DFT results

formula & symmetry & system & theory & bulk modulus K [GPa] & experimental value \\
\hline
RbHClF & Cm & - & r2SCAN & 12 & - \\
HgZn$_{2}$SSe$_{2}$ & I$\bar{4}$m2 & - & PBEsol & 64 & - \\
NbZr2TiN4 & P4/mmm & - & PET-OMat-S (machine-learned potential) & 256 & - \\
VRh$_{3}$Ge$_{2}$ & P2$_{1}$/m & - & r2SCAN & 185 & - \\
In$_{2}$BP$_{2}$As & I$\bar{4}$m2 & - & PBEsol & 80 & - \\
PbCN2 & Pnma & - & r²SCAN+rVV10 & 41 & - \\
ordered Sn$_{0.5}$Ge$_{0.5}$O$_{2}$ & I4$_{1}$/a & - & PET-OMAD-S (machine-learned potential) & 188 & - \\
Na$_{3}$ScIn$_{2}$S$_{6}$ & C2/m & - & PET-OMAD-S (machine-learned potential) & 50 & - \\
In3Ga2P2As3 & R3m & - & PET-OMAD-S (machine-learned potential) & 61 & - \\
hcp ruthenium & P6$_{3}$/mmc & at 6 GPa & PET-OMAD-S (machine-learned potential) & 350 & Ru (P63/mmc) at ambient pressure: bulk modulus 320.8 GPa (298 K, isothermal) \\
ZrRuGe & P4/nmm & - & r2SCAN & 136 & - \\
MgSi(PO4)2 & C2 & no spin & r2SCAN & 15 & - \\
BaZnGa & P6$_{3}$/mmc & no spin & r2SCAN & 37 & - \\
NaI & Fm-3m & - & LDA & 21 & bulk modulus 16.1 GPa (295 K, average of room-temperature measurements in Landolt-Börnstein) \\
Ca2MoWO8 & I-4 & - & PET-OMAD-S (machine-learned potential) & 82 & - \\
molybdenum phosphide (MoP) & P$\bar{6}$m2 & - & PBEsol & 238 & bulk modulus 213 GPa (WC-type hexagonal, powder, 300 K, high-pressure synchrotron XRD) \\
Ruddlesden–Popper KLaTiO$_{4}$ & - & - & r2SCAN & 103 & - \\
Na$_{3}$WO$_{3}$F$_{3}$ & R3 & - & r²SCAN+rVV10 & 56 & - \\
ordered Mg$_{0.25}$Zn$_{0.75}$O & Cm & - & PBEsol & 139 & - \\
MgV(BO$_{3}$)$_{2}$ & R$\bar{3}$ & - & r²SCAN+U & 162 & - \\
ordered Sc$_{0.5}$In$_{0.5}$N & P3m1 & +3.6% biaxial strain in the (0001) plane & PBEsol & 159 & - \\
lanthanum metaborate (LaB$_{3}$O$_{6}$) & Cc & - & r2SCAN & 182 & - \\
hexagonal nickel(II) sulfide & - & - & PBEsol & 160 & bulk modulus 156 GPa (NiAs type, isothermal, powder XRD) \\
hexagonal lanthanum chloride & - & - & PET-OMAD-S (machine-learned potential) & 25 & bulk modulus 30.1 GPa \\